DFT results

r²SCAN predicts that Mo1 Rh1 Ti1 V1 (F-43m) has an incompressibility of 224 GPa.

DD-RSH-CAM predicts that O vacancy in Bi3ScO6 (R-3) (site 18f at 0.05 0.2 0.39) (remark: further charges may be stable) has a transition level ε(2+/0) measured from the VBM of 2.53 eV and a transition level ε(2+/0) measured down from the CBM of 1.54 eV.

HSE predicts that Na2 O11 Si4 Ti1 (I4/m) has a calculated band-gap energy of 4.47 eV.

r²SCAN+rVV10 predicts that a vertical CaI2/GaSe heterostructure of monolayers has an interlayer adhesion energy of 9.34 meV Å⁻², an interface spacing of 3.78 Å and an interface dipole potential step of -0.0467 eV.

r²SCAN+rVV10 predicts that Ir3 P2 Pt2 (I41/amd) has a ΔE_f of -0.41 eV per atom.

HSE predicts that Fe14 O15 (P-1) has a largest absolute integrated magnetization in any Fe atomic sphere of 3.99 Bohr magnetons.

r²SCAN+rVV10 gives As2 Cu2 Zn1 (P3m1) a density of 6.65 g/cm³, a decomposition energy (negative if stable) of 155 meV atom⁻¹, a cohesive energy of the solid of 3.18 eV per atom and a total DOS at the Fermi energy of 0.21 per eV per atom.

HSE predicts that As2 B4 P1 Sb1 (R3m) has a calculated band-gap energy of 1.14 eV.

r²SCAN with HSE06 band edges gives the point defect Co_Cd in cadmium silicon phosphide chalcopyrite (at the defect's most favorable μ limit) a formation energy (E_F = E_g/2) of 1.24 eV.

TPSS gives ordered Cd0.5Hg0.5S0.5Se0.5 (Pmn21) a calculated E_g (direct) of 0.182 eV.

HSE06 + SOC gives TlSe-type InGaSe2 (I4/mcm) a thermoelectric power of the undoped crystal at 300 K of 30 μV K⁻¹, a thermoelectric power of the undoped crystal at 600 K of 19 μV K⁻¹ and a thermoelectric power of the undoped crystal at 900 K of 4 μV K⁻¹.

MACE-MPA-0 (machine-learned potential) predicts that BaGe4O9 (P321) (-0.8% biaxial strain in the (11-20) plane) has a mean atomic volume of 13.7 A^3/atom. Experiment gives unstrained BaGe4O9 (P3) a volume of 13.17 Å³/atom (diffraction).

r²SCAN gives Al2 Ba1 Cu3 (Cmmm) a mean atomic volume of 18.5 A^3/atom.

HSE06 + SOC predicts that the Ge/InxGa1−xP (x = 0.375) interface grown on Ge(110) (remark: this method failed a lab check: barrier for electrons) has an electron barrier from the first layer into the second layer of 0.252 eV.

r²SCAN predicts that a nearest-neighbor Se_Si–Te_Si pair in c-silicon has an E_bind ((Se_Si–Te_Si)^2+ from Se_Si^+ + Te_Si^+, positive = bound) of 1.25 eV, an E_bind ((Se_Si–Te_Si)^+ from Se_Si^0 + Te_Si^+, positive = bound) of 1.40 eV and an E_bind ((Se_Si–Te_Si)^0 from Se_Si^0 + Te_Si^0, positive = bound) of 1.37 eV.

HSE predicts that Ag3ThBr8 (R-3m) has a calculated band-gap energy of 0.00 eV.

r²SCAN+U predicts that Co1 Cr1 Cu2 O4 (P-3m1) has an energy above the convex hull of 17 meV atom⁻¹ and a density of 6.07 g/cm³.

r²SCAN gives BaSbO(BO3) (Pnma) a linear pressure coefficient of E_g of 9.6 meV/GPa, a calculated volume deformation potential of the band gap a_V of -0.49 eV, a calculated direct band gap deformation potential ∂E_g,dir/∂ln V of -0.01 eV and a bulk modulus −V(∂P/∂V) of 51.1 GPa.

r²SCAN gives Cu1 Ga1 Mn1 Pt1 (F-43m) a Mn 3d contribution to N(E_F) in states per eV per Mn atom of 0.41, a Pt 5d contribution to N(E_F) in states per eV per Pt atom of 0.22, a Cu 3d contribution to N(E_F) in states per eV per Cu atom of 0.12, a Ga 4s contribution to N(E_F) in states per eV per Ga atom of 0.065 and a Ga 4p contribution to N(E_F) in states per eV per Ga atom of 0.40.

GGA-PBEsol predicts that Rh3Sn (I4/mmm) has a min. optical phonon freq. at Γ (imag. as negative) of 130.5 1/cm.

r²SCAN gives Be1 In2 S4 (I-42m) an electric field gradient (EFG) V_zz at beryllium nuclei of 0.036 ×10²¹ V/m², a (V_xx − V_yy)/V_zz at the Be site of 0.00, a Be quadrupolar coupling constant C_Q (absolute value) of 0.046 MHz, a highest pure quadrupole resonance frequency of beryllium of 0.023 MHz, an electric field gradient (EFG) V_zz at indium nuclei of 1.06 ×10²¹ V/m² and a (V_xx − V_yy)/V_zz at the In site of 0.00.

r²SCAN predicts that Mg3S2Se (P63mc) (at 2 GPa) has a calculated band-gap energy of 3.74 eV.

r²SCAN+rVV10 gives ordered Sr0.75Ca0.25S (Cmmm) (evaluated at temperature T = 300 K) a cubic anharmonic force as a percentage of the harmonic force at classical thermal displacements of 17, a four-phonon scattering as a percentage of all scattering of heat-carrying phonons of 7 and a wave-like tunneling share of κ_L in percent of 1.

r²SCAN predicts that Na2GeO3 (sodium germanate) (Cmc21) has a largest longitudinal piezoelectric stress constant of 0.92 C/m², a piezoelectric coefficient d_33 maximized over crystal orientation of 14.3 pC/N, a max. piezo charge constant d (shear mode) of 16.4 pC/N, a magnitude of d_h of 5.1 pC/N, a maximum longitudinal piezoelectric voltage coefficient g_33* of 177 mV m/N and a maximum piezoelectric coupling k² for the thickness mode of 12.9 %.